Reported measurements

| formula | cell volume [Å³], experimental |
|---|---|
| RbAuCl4 (C2/c, Z = 4, diffraction) | 704 |